DFT results

At the r2SCAN+rVV10 level, rock-salt magnesium selenide (Fm$\bar{3}$m, no. 225) shows a volume of 20.3 Å³ per atom.
At the r2SCAN+rVV10 level, V2Si2O7 (P-1) shows a volume of 10.7 Å³ per atom.
According to r²SCAN, Ga$_3$AlO$_6$ (R$\bar{3}$, no. 148) has a volume of 9.6 Å³ per atom.
According to r2SCAN+rVV10, C$_{10}$H$_{17}$Cl$_3$CuN$_4$O (P$\bar{1}$, no. 2) has a volume of 10.6 Å³ per atom.
According to r2SCAN+rVV10, 3R-calcium disilicide has a volume of 22.2 Å³ per atom. Experimentally, CaSi2 (P-3m1) has a volume of 22.25 Å³/atom (diffraction).
At the r²SCAN level, ZnBH$_5$ (C2/c, no. 15) shows a volume of 8.3 Å³ per atom.
At the SevenNet-0 (machine-learned potential) level, Ag$_3$TiF$_7$ (Cm, no. 8) shows a volume of 15.6 Å³ per atom.
At the HSE06+D3(BJ) level, C14H10B2Cl4O4 (P-1) shows a volume of 12.1 Å³ per atom.
At the r²SCAN level, HfZr$_3$Rh$_2$ (P4mm, no. 99) shows a volume of 19.1 Å³ per atom.
At the vdW-DF2 level, ilmenite sodium niobium oxide (-2% biaxial strain in the (0001) plane) shows a volume of 13.1 Å³ per atom. When unstrained NaNbO3 (R-3) is measured, the volume is 12.83 Å³/atom (diffraction).
At the r²SCAN level, CdMnSi (P4/nmm, no. 129) shows a volume of 16.1 Å³ per atom.
According to GGA-PBEsol, CsRb5Au2Br4 (C2/m) has a volume of 41.3 Å³ per atom.
At the r²SCAN level, pyrite-type osmium disulfide (Pa$\bar{3}$, no. 205) shows a volume of 15.0 Å³ per atom. When it is measured, the volume is 14.79 Å³/atom (diffraction).
At the r²SCAN level, half-Heusler YNiSb shows a volume of 21.1 Å³ per atom. Experiment gives it a volume of 20.96 Å³/atom (diffraction).
At the r2SCAN+rVV10 level, YNiAu (P21/c) shows a volume of 18.4 Å³ per atom.
According to r2SCANh, PbZrO4 (P2/c) has a volume of 13.0 Å³ per atom.
At the r²SCAN level, V$_{12}$NiGa$_3$ (Pmmm, no. 47) shows a volume of 13.3 Å³ per atom.
At the GGA-PBEsol level, wurtz-kesterite Ag$_2$ZnSiS$_4$ (-1.5% biaxial strain in the (010) plane) shows a volume of 19.9 Å³ per atom.
At the r2SCAN+rVV10 level, RbSrPuBr$_6$ (P$\bar{3}$1c, no. 163) shows a volume of 39.7 Å³ per atom.
At the r2SCAN+rVV10 level, LaCo (R$\bar{3}$m, no. 166) shows a volume of 25.2 Å³ per atom.
According to r2SCAN+rVV10, NH$_4$HF$_2$ (Pmna, no. 53) has a volume of 7.4 Å³ per atom. Measurements on NH4HF2 (Pmna) find a volume of 7.87 Å³/atom (diffraction).
At the HSE level, GaAlO$_3$ (Pna2$_1$, no. 33) shows a volume of 9.6 Å³ per atom.
According to HSEsol, potassium tetraborate (P$\bar{1}$, no. 2) has a volume of 11.8 Å³ per atom. In experiments on it, the volume is 11.92 Å³/atom (diffraction).
At the r2SCAN+rVV10 level, TlYO2 (R-3m) shows a volume of 16.7 Å³ per atom.
At the r²SCAN level, RaTa2V2O11 (R-3m) shows a volume of 16.1 Å³ per atom.
At the GGA-PBEsol level, Ba$_4$SiGe$_3$N$_8$ (P$\bar{4}$, no. 81) shows a volume of 15.2 Å³ per atom.
According to optPBE-vdW, magnesite (magnesium carbonate) (R$\bar{3}$c, no. 167) (at 15 GPa) has a volume of 8.6 Å³ per atom. When MgCO3 (R-3c) at ambient pressure is measured, the volume is 9.32 Å³/atom (diffraction).
At the AM05 level, Ba$_3$Cd$_2$Sb$_4$ (C2/m, no. 12) shows a volume of 34.3 Å³ per atom. In the lab, it shows a volume of 34.31 Å³/atom (120 K, diffraction).
According to r²SCAN, rubidium fluoride (P6$_3$/mmc, no. 194) has a volume of 27.3 Å³ per atom. Experiment gives RbF (Fm-3m) a volume of 22.43 Å³/atom (diffraction).
According to r2SCAN+U, Sr$_2$MnHfO$_6$ (Fm$\bar{3}$m, no. 225) has a volume of 12.3 Å³ per atom.
At the r2SCAN+SOC level, CeCoGe$_3$ (I4mm, no. 107) (+0.5% uniaxial strain along [100]) shows a volume of 17.9 Å³ per atom. In experiments on unstrained CeCoGe3 (I4mm), the volume is 18.34 Å³/atom (diffraction).
According to OFR2, FrPtH$_2$ (Cmcm, no. 63) has a volume of 22.3 Å³ per atom.